First ionization energy
- silver: 7.58 eV
- cadmium: 8.99 eV